First-principles data

Compound & Symmetry & Case & Theory & Result & experiment \\
\hline
beta-Sn & I41/amd & - & GFN1-xTB (tight binding) & lowest zone-center optical phonon frequency (negative if imaginary) -55.58 cm⁻¹ & - \\
Ba3CaLa8Se16 & P-4 & - & r2SCAN+rVV10 & ΔHf -2.37 eV atom⁻¹ & - \\
B33 HfPt & Cmcm & - & linear response in r2SCAN & electron-phonon coupling constant λ 0.30 & - \\
NaLi2Cl3 & Pnnm, No. 58 & - & r2SCAN meta-GGA & ΔHf -2.04 eV atom⁻¹ & - \\
wolframite-type GaTaO4 & - & - & HSEsol & calculated minimum direct band gap 5.42 eV; calculated band-gap energy (incl. SOC) 5.21 eV; calculated density 8.40 g cm⁻³; energy relative to competing phases -20 meV per atom & band gap 4.61 eV (powder, diffuse reflectance) \\
cubic Cs2PdBr6 & - & - & r2SCAN meta-GGA & calculated density 4.53 g cm⁻³; E_coh per atom 2.68 eV atom⁻¹ & - \\
Rb3ZnP2H & Cm, No. 8 & - & DD-r2SCANH with spin-orbit coupling & calculated bandgap energy 2.85 eV & - \\
LiCuVO4 & Imma & - & r2SCAN+U & highest magnetic moment on any atom 0.67 Bohr magnetons; net magnetization 0.00 T; magnetic energy difference ΔE = E_other − EFM (lowest-energy other order) -3 meV per magnetic atom & ordered moment 0.31 μB (orthorhombically distorted inverse spinel, single crystal, for Cu, elastic neutron diffraction), saturation moment per atom 0.1643 μB (single crystal, in a saturating field, along c, 1.3 K, pulsed-field magnetisation) \\
YAgSe2 & P-3m1, No. 164 & - & DD-r2SCANH with spin-orbit coupling & bandgap difference (lowest direct − fundamental, DD-r2SCANH) 0.48 eV & - \\
NaSbSCl2 & Cmcm & - & r2SCAN meta-GGA & calculated density 2.61 g cm⁻³; energy relative to competing phases 86 meV per atom; E_coh per atom 2.97 eV atom⁻¹ & - \\
KAu3Se2 & C2/m & - & r2SCAN meta-GGA & calculated bandgap energy 2.20 eV & - \\
tetragonal BiOBr & P4/nmm, No. 129 & - & r2SCAN+D4 & volume per atom 21.2 A^3/atom & volume 20.64 Å³/atom (diffraction) \\
NiO/NiO/NiO/Pd(100) under 2% compressive strain & - & - & VASP (PBE+U) & work function Φ 4.13 eV; energy of ordering 82.9 meV; work of separation per unit area 0.783 J/m^2 & - \\
ordered Mg0.5Zn0.5SiO3 & C2/c, No. 15 & - & r2SCAN meta-GGA & calculated density 3.69 g cm⁻³; energy relative to competing phases 5 meV per atom; E_coh per atom 5.73 eV atom⁻¹ & - \\
Hf5Mn3Ir2 & R-3m, No. 166 & - & r2SCAN meta-GGA & calculated density 14.73 g cm⁻³; E_coh per atom 6.07 eV atom⁻¹; density of states at the Fermi level 0.30 per eV per atom & - \\
Ni3CuAl4 & P4/mmm & +1.5% uniaxial strain along [001] & PET-OMat-S (machine-learned potential) & strain energy per atom 0.735 meV per atom; uniaxial stress σ (positive in tension) 1.190 GPa & - \\
YMoIBr5 & F222 & - & r2SCAN+rVV10 & calculated density 3.46 g cm⁻³; energy relative to competing phases 61 meV per atom; E_coh per atom 3.72 eV atom⁻¹ & - \\
ordered In0.5Ga0.5N & R-3m, No. 166 & biaxially strained by -2% in the (0001) plane & PET-OMat-S (machine-learned potential) & volume per atom 11.1 A^3/atom & - \\
RbVBr3 & P63/mmc, No. 194 & - & r2SCAN+rVV10 & ΔHf -1.61 eV atom⁻¹ & - \\
TiSiO4 & P-3m1, No. 164 & - & MACE-MPA-0 (machine-learned potential) & Hill shear modulus 27.17 GPa; Hill-averaged Young's modulus 75.32 GPa; elastic constant C11 141.2 GPa; elastic constant C12 82.81 GPa; elastic constant C13 86.21 GPa; elastic constant C33 218.9 GPa & - \\
rock-salt TaC & - & biaxially strained by -0.8% in the (001) plane & r2SCAN meta-GGA & lowest zone-center optical phonon frequency (negative if imaginary) 525.2 cm⁻¹ & - \\
B2NP & P-4m2 & -1% uniaxial strain along [001] & DFT (PBEsol) & Hill shear modulus 216.3 GPa; Hill-averaged Young's modulus 497.4 GPa; elastic constant C11 516.8 GPa; elastic constant C12 43.20 GPa; elastic constant C13 127.7 GPa & - \\
BAl2P2As & I-4m2 & - & PET-OMat-S+D3(BJ) (machine-learned potential) & lowest zone-center optical phonon frequency (negative if imaginary) 94.76 cm⁻¹; average lattice thermal conductivity at 300 K 26.82 W/m·K; κ_lat ⊥ c at 300 K 31.80 W/m·K; isotopically pure lattice thermal conductivity κ_pure at 300 K, averaged over x, y and z 26.97 W/m·K & - \\
TiSi2C3 & R3m, No. 160 & - & DFT (PBE) & calculated density 3.41 g cm⁻³; energy relative to competing phases 321 meV per atom; E_coh per atom 6.42 eV atom⁻¹ & - \\
Cu3PaS4 & P-43m, No. 215 & - & r2SCAN meta-GGA & ΔHf -0.55 eV atom⁻¹ & - \\
Sc3Os2Si & Fd-3m & - & r2SCAN meta-GGA & calculated density 8.41 g cm⁻³; E_coh per atom 6.07 eV atom⁻¹; density of states at the Fermi level 0.942 per eV per atom & - \\
SrPd2Ga & R-3m, No. 166 & - & r2SCAN meta-GGA & volume per atom 22.0 A^3/atom & - \\
RbNbOBr4 & C2 & - & the Bethe-Salpeter equation (on r2SCAN's bands) & total oscillator strength f_tot of the first bright exciton 0.48 per nm³; singlet–triplet exchange splitting of the lowest exciton 467.0 meV; polarization-maximized oscillator strength of the lowest bright excitonic transition 1.4 per nm³; lowest singlet exciton binding energy from the Bethe–Salpeter equation 1.153 eV; energy offset ΔE of the lowest optically bright exciton from the lowest singlet state 40 meV & - \\
Hf2TiSb & Cmcm, No. 63 & - & r2SCAN meta-GGA & current spin polarization (I_maj − I_min)/(I_maj + I_min) -10 %; minimum plasma frequency over all directions 2.34 eV; free-carrier plasma frequency along the direction where it is highest 3.44 eV; resistivity × mean free path (ρλ) 20.4 10⁻¹⁶ Ω m²; ρ0λ along the optimal transport axis 14.3 10⁻¹⁶ Ω m²; ρ0λ along the worst transport axis 33.1 10⁻¹⁶ Ω m² & - \\
ScTaO4 & I-4m2 & - & r2SCAN meta-GGA & pressure coefficient of the highest zone-center phonon frequency 2.73 cm⁻¹ per GPa; Grüneisen constant of the highest-wavenumber vibration at the Brillouin zone centre 0.69; dω/dP of the highest Raman-active mode 2.73 cm⁻¹ per GPa; lowest mode Grüneisen parameter among Γ-point phonons above 50 cm⁻¹ -1.84; B (hydrostatic compression) 173 GPa; maximum zone-center phonon frequency without the nonanalytic correction 685 cm⁻¹ & - \\
RbTlSn2Se6 & P1, No. 1 & - & HSE06 hybrid DFT & calculated bandgap energy 1.87 eV & - \\
ordered Si2.5Ge1.5C & Cm, No. 8 & substitutional arsenic on the germanium site (As_Ge) (site 2 of 3), 1-in-9 replacement & r2SCAN meta-GGA & a-axis length 11.65 Å; b 3.579 Å; c 8.845 Å; mean dopant-site bond length (CN = 4) 2.353 Å; atomic volume change ΔΩ/Ω0 -0.396 % & - \\